DFT results

Zr3SnSe6Te2 [P1, No. 1]
functional: r²SCAN+D3(BJ)
length of lattice vector a: 6.707 Å
b: 7.744 Å
length of lattice vector c: 7.841 Å
density ρ: 5.537 g/cc
⟨dNN⟩: 2.699 Å
d_min(Se–first shell): 2.624 Å

BaAuAl2Ge [I4mm]
functional: DFT (r2SCAN)
length of lattice vector a: 4.444 Å
length of lattice vector c: 11.37 Å

CdZn5Se4Te2 [Cm], Au substituting for Zn (site 5 of 5), 1 in 15
functional: DFT (r2SCAN)
length of lattice vector a: 15.59 Å
b: 4.101 Å
length of lattice vector c: 9.986 Å
average distance from the dopant site to its 4 nearest neighbors: 2.621 Å
change in average atomic volume: 0.308 %

MoN [P63/mmc, No. 194], point defect Ag(Mo) (site 2 of 2), 1 in 16
functional: DFT (PBEsol)
length of lattice vector a: 2.846 Å
length of lattice vector c: 11.32 Å
average distance from the dopant site to its 6 nearest neighbors: 2.302 Å
change in average atomic volume: 1.431 %

Ba2B6O9(OH)4 [P21, No. 4]
functional: rVV10
length of lattice vector a: 6.855 Å
b: 8.778 Å
length of lattice vector c: 8.500 Å
unit cell parameter beta: 100.62 degrees

La2Au3GaAl4 [C222, No. 21], point defect Lu(La), 1 in 6
functional: DFT (r2SCAN)
length of lattice vector a: 6.183 Å
b: 6.216 Å
length of lattice vector c: 10.59 Å
average distance from the dopant site to its 16 nearest neighbors: 3.362 Å
change in average atomic volume: -1.467 %

ScZn3InO6 [R3m], at 4 GPa
functional: DFT (r2SCAN)
length of lattice vector a: 3.333 Å
length of lattice vector c: 41.48 Å
density ρ: 5.642 g/cc
⟨dNN⟩: 1.973 Å
d_min(O–first shell): 1.924 Å
maximum first-shell bond length around oxygen: 2.184 Å

HOF [P212121, No. 19], at 4 GPa
functional: HSE06+D3
length of lattice vector a: 3.868 Å
b: 4.669 Å
density ρ: 2.408 g/cc
⟨dNN⟩: 1.134 Å
d_min(O–first shell): 0.994 Å
maximum first-shell bond length around oxygen: 0.994 Å

In3AlN3As [Pm]
functional: DFT (PBEsol)
length of lattice vector a: 5.587 Å
b: 3.500 Å
length of lattice vector c: 7.059 Å
density ρ: 5.878 g/cc
⟨dNN⟩: 2.090 Å
β angle of the conventional unit cell: 91.89 degrees

In5AsSb4 [R3m], +1.5% biaxial strain in the (0001) plane
functional: DFT (r2SCAN)
length of lattice vector a: 4.646 Å
length of lattice vector c: 55.54 Å
density ρ: 5.451 g/cc
⟨dNN⟩: 2.796 Å
d_min(Sb–first shell): 2.835 Å
maximum first-shell bond length around antimony: 2.849 Å

HgZn3S3Te [R3m]
functional: DFT (r2SCAN)
length of lattice vector a: 3.979 Å
length of lattice vector c: 40.31 Å
density ρ: 5.593 g/cc
⟨dNN⟩: 2.411 Å
d_min(Hg–first shell): 2.497 Å
maximum first-shell bond length around mercury: 2.762 Å

rhombohedral Lu6MoO12 [R-3, No. 148], -2% uniaxial strain along [0001]
functional: DFT (r2SCAN)
length of lattice vector a: 9.666 Å
length of lattice vector c: 8.954 Å
density ρ: 9.199 g/cc
⟨dNN⟩: 2.068 Å
d_min(Mo–first shell): 1.931 Å
maximum first-shell bond length around molybdenum: 1.931 Å
measured: unstrained Lu6MoO12 (R-3): a = 9.594, c = 9.127 Å (powder X-ray diffraction)

Au2CuIn2Sn [P-4m2], Pd substituting for Cu, 1 in 4
functional: DFT (r2SCAN)
length of lattice vector a: 4.550 Å
length of lattice vector c: 6.406 Å
average distance from the dopant site to its 4 nearest neighbors: 2.836 Å
change in average atomic volume: 0.337 %

K3BP2 [C2/c, No. 15], point defect Sb(P), 1 in 8
functional: hybrid DFT (HSE06)
length of lattice vector a: 9.616 Å
b: 9.020 Å
length of lattice vector c: 8.998 Å
average distance from the dopant atom to the nearest neighboring atom: 2.095 Å
change in average atomic volume: 3.803 %

BaTiS4 [C2/c]
functional: hybrid DFT (HSE06)
length of lattice vector a: 7.027 Å
b: 16.83 Å
length of lattice vector c: 5.682 Å

L12 Ni3Al
functional: B3LYP
length of lattice vector a: 3.575 Å
measured: a = 3.589 Å (L1_2, 298 K)

NbRu3Ge2 [P4/mmm]
functional: DFT (r2SCAN)
length of lattice vector a: 3.005 Å
length of lattice vector c: 9.491 Å

LaY5Sc2O12 [P1], at 6 GPa
functional: DFT (r2SCAN)
length of lattice vector a: 6.524 Å
b: 6.523 Å
length of lattice vector c: 6.589 Å
density ρ: 5.137 g/cc
⟨dNN⟩: 2.138 Å
d_min(Y–first shell): 2.188 Å

Nb3GaN [Cmcm, No. 63]
functional: DFT (r2SCAN)
length of lattice vector a: 3.301 Å
b: 10.56 Å
length of lattice vector c: 8.327 Å
density ρ: 8.293 g/cc
⟨dNN⟩: 2.270 Å
d_min(Nb–first shell): 2.140 Å

B2Cl3I3 [P-6], at 1 GPa
functional: HSE06+D3
length of lattice vector a: 6.759 Å
length of lattice vector c: 6.625 Å
density ρ: 3.223 g/cc
⟨dNN⟩: 1.917 Å
d_min(I–first shell): 2.101 Å
maximum first-shell bond length around iodine: 2.101 Å

Ag5In [R32, No. 155]
functional: DFT (r2SCAN)
length of lattice vector a: 5.089 Å
length of lattice vector c: 14.41 Å
density ρ: 10.08 g/cc
⟨dNN⟩: 2.934 Å

CaAgGa6 [P4/mmm, No. 123], at 5 GPa
functional: DFT (r2SCAN)
length of lattice vector a: 4.387 Å
length of lattice vector c: 7.668 Å
density ρ: 6.370 g/cc
⟨dNN⟩: 2.600 Å
mean distance d_avg of the 8 nearest atoms from the Ag site: 2.585 Å

Sr2Cu3O5 [Cmmm, No. 65], -0.8% uniaxial strain along [100]
functional: DFT (r2SCAN)
length of lattice vector a: 3.884 Å
b: 19.42 Å
length of lattice vector c: 3.476 Å
density ρ: 5.649 g/cc
⟨dNN⟩: 2.045 Å
d_min(Cu–first shell): 1.891 Å
measured: Sr2Cu3O5 (Cmmm): a = 3.929 Å (290 K, powder X-ray diffraction, on the paper's own axes)

La3Pd6Zn2Al [P-3m1, No. 164]
functional: DFT (r2SCAN)
length of lattice vector a: 5.726 Å
length of lattice vector c: 8.750 Å
density ρ: 8.108 g/cc
⟨dNN⟩: 2.680 Å
shortest nearest-neighbor distance: 2.550 Å